PBE+D3(BJ) predicts that a sheet of CaPb3I8 (P-3m1) (1 layer) has a cleavage energy of 0.20 J/m².
r²SCAN+rVV10 gives the cesium tin arsenide CsSnAs (Pnma) an energy of formation of -0.51 eV per atom.
PET-OMat-S (machine-learned potential) predicts that antifluorite potassium sulfide (at 6 GPa) has a volume of 28.2 Å³ per atom. As measured, K2S (Fm-3m) at ambient pressure has a volume of 33.65 Å³/atom (diffraction).
r2SCAN gives NaCo2O4 (C2/m) (remark: the magnetic order is undecided) a net moment of 0.00 μB per atom.
r2SCAN predicts that the strontium nickel oxide Sr2Ni2O5 (Pbam) has a net moment of 0.00 μB per atom.
an optimally tuned hybrid with spin-orbit coupling predicts that the sodium mercury antimonide Na4HgSb2 (R-3m) has a theoretical band gap of 1.43 eV.
PBEsol gives the sodium lithium hydride NaLi2H3 (P-3m1) (+1% uniaxial strain along [11-20]) a static permittivity of 12.7.
PBE+U gives ZnGeN2 (R-3m) (-0.5% biaxial strain in the (0001) plane) an energy relative to the unstrained cell of 0.839 meV/atom and a mean in-plane stress, positive in tension of -2.644 GPa.